Within PBEsol, B20 RhSn is found to have a DOS within ~0.2 eV of EF of 0.285 states/eV per atom.
Within r2SCAN, 121Sb Mössbauer spectroscopy of AgSbSO₂F₆ [#14] is found to have a Sb isomer shift δ (vs. InSb) of 9.75 mm/s, a Sb quadrupole coupling constant of 0.36 mm/s, a principal EFG component Vzz at the Sb site of -0.83 ×10²¹ V/m² and a (Vxx − Vyy)/Vzz at the Sb site of 0.28.
Within PBEsol, antiperovskite Mn₃PdN [#221] is found to have an a-axis resistivity at 300 K of 59 μΩ cm and an electrical resistivity along the c axis at 300 K of 120 μΩ cm.
MgRhPdZn [#216] was studied in r2SCAN, where its L* equals 79, its a* coordinate in CIELAB color space equals -3, its b* value equals 4 and its CIELAB chroma C* equals 5.
Within r2SCAN+U, Zn₂NiTa₂O₈ [#15] is found to have an elastic constant C46 of 0.7 GPa.
BaLa2NiO5 [Immm] was studied in r2SCAN+U, where its principal EFG component Vzz at the Ba site equals 10.3 ×10²¹ V/m², its (Vxx − Vyy)/Vzz at the Ba site equals 0.62, its size of the Ba NMR quadrupolar coupling CQ equals 58.9 MHz, its maximum barium nuclear quadrupole resonance (NQR) frequency equals 31.3 MHz, its principal EFG component Vzz at the La site equals -12.3 ×10²¹ V/m² and its (Vxx − Vyy)/Vzz at the La site equals 0.39.
Within HSE06+SOC, holes in C₆H₄Cu₂N₄S₂ [#14] is found to have a maximum power factor divided by relaxation time at 300 K of 11 ×10¹⁰ W/(m K² s), a maximum power factor divided by relaxation time at 600 K of 30 ×10¹⁰ W/(m K² s) and a maximum power factor divided by relaxation time at 900 K of 43 ×10¹⁰ W/(m K² s).
Within r2SCAN, Hf₆FeSi₂ [#189] is found to have a calculated density of 11.7 g/cc.
Zr3PdAl3Si2 [P-62m] was studied in r2SCAN, where its wavelength of the reflectance dip equals 460 nm and its R_min at the reflectivity dip equals 46 %.
Rb₆H₄S [#63] was studied in r2SCAN+rVV10 shifted to the HSE06 gap, where its zero-frequency electronic refractive index equals 1.70, its ε∞ equals 2.88, its 589 nm refractive index equals 1.76, its zero-frequency electronic birefringence Δn(0) equals 0.019, its 589 nm birefringence equals 0.028 and its Vd equals 15.
CaTi2O4-type magnesium chromite was studied in B3LYP (remark: not the ground state), where its computed largest energy gap near the Fermi level equals 3.424 eV, its computed energy gap between occupied and unoccupied states equals 3.424 eV and its largest local spin magnetic moment μ_spin equals 2.585 Bohr magnetons. Measurements on MgCr2O4 (Fd-3m) find an optical gap of 1.95 eV (nanostructure, diffuse reflectance). Measurements on MgCr2O4 (I41/amd) find an ordered moment of 2.08 μB (for Cr, neutron diffraction).
C₄H₅NO₃ [#19] (under 2 GPa pressure) was studied in r2SCAN+rVV10 (remark: doubtful), where its directionally averaged hole effective mass (harmonic mean) equals 5.609 mₑ.
CaMn₂As₂ [#164] (biaxial ε∥ = +1%, (0001) plane) was studied in r2SCAN (remark: not the ground state), where its lattice strain Δd/d0 of the (0001) planes equals -0.627 %.
Within WC, Rh₅Pt [#65] (remark: doubtful: it includes the strain energy of another functional's geometry) is found to have a ΔHf of 0.0 eV/atom.
Ag4In2Ga5 [Immm] was studied in r2SCAN, where its density of states at the Fermi energy equals 0.30 per eV per atom.
HfPt2 [I4/mmm] was studied in HSE06 (remark: doubtful: it includes the strain energy of another functional's geometry), where its ΔHf equals -1.2 eV/atom.